At the PBEsol+DMFT level, HfMo2N2 (Immm) shows an electronic specific heat coefficient C_el/T of 6.895 mJ/(mol K²). At the r2SCAN level, Ba2Ho(BO3)2Cl (P21/m) shows a vib. entropy (50 K) of 31 J/(mol K), a vib. entropy (100 K) of 95 J/(mol K), a vib. entropy (200 K) of 200 J/(mol K), a vib. entropy (298 K) of 281 J/(mol K), a vib. entropy (600 K) of 449 J/(mol K) and a vib. entropy (1000 K) of 589 J/(mol K). At the PBEsol+DMFT level, kotulskite (palladium monotelluride) (PdTe) (+2.25% shear strain between [1-100] and [0001]) shows an electronic specific heat coefficient C_el/T of 2.448 mJ/(mol K²). Experimentally, PdTe (P63/mmc) has a Sommerfeld coefficient of 6.3 mJ/(mol K²) (below 10 K, from the heat capacity, on a polycrystal). According to PBEsol+DMFT, PtPdTe3S (P3m1) has an electronic specific heat coefficient C_el/T of 7.638 mJ/(mol K²). At the r2SCAN+rVV10 level, Sr2Au2BiAs (P-6m2) shows a distance to the convex hull of 42 meV atom⁻¹, a cohesion energy of 3.75 eV per atom, a density of states at the Fermi energy of 0.05 per eV per atom, a band-structure Sommerfeld coefficient γ_band of 0.72 mJ/(mol K²), a volumetric mass density of 8.76 g/cm³ and a formation enthalpy with spin-orbit coupling of -0.888 eV per atom. According to r2SCAN+U, Ra4Mn3CmO12 (R-3m) has a distance to the convex hull of 7 meV atom⁻¹, a density of states at the Fermi energy of 0.14 per eV per atom, a band-structure Sommerfeld coefficient γ_band of 0.40 ×10⁻⁴ k_B/K per atom, a volumetric mass density of 8.58 g/cm³, a net magnetic moment of 9 μB per formula unit and a formation enthalpy with spin-orbit coupling of -2.642 eV per atom. According to r2SCAN, Zr3GeN (Cmcm) has a distance to the convex hull of 0.0 meV atom⁻¹, a cohesion energy of 6.45 eV per atom, a density of states at the Fermi energy of 0.44 per eV per atom, a band-structure Sommerfeld coefficient γ_band of 5.15 mJ/(mol K²) and a volumetric mass density of 7.09 g/cm³. According to PET-OMAD-S (machine-learned potential), cotunnite (plumbous chloride) (PbCl2) has a wavenumber of the lowest-lying optical phonon at the Brillouin zone centre (negative if imaginary) of 23.17 1/cm, a coefficient of linear expansion at room temperature averaged over the three principal axes of 24.25 ppm/K, a mean Gruneisen parameter ⟨γ⟩ (300 K) of 1.171, a Cp (300 K) of 74.55 J/(mol K) and a S at 298.15 K of 136.11 J/(mol K). As measured, it has a linear thermal expansion coefficient of 31 10⁻⁶/K (293 to 393 K), a heat capacity of 77.28 J/(mol K) and a standard entropy of 136 J/(mol K) (orthorhombic, 298 K).